[DFT-PBEsol] CrIr5 (space group Cmmm): average volume per atom = 14 Å³ per atom
[DFT-r2SCAN] LaSF (space group P4/nmm): average volume per atom = 19 Å³ per atom [experiment: volume 19.09 Å³/atom (diffraction)]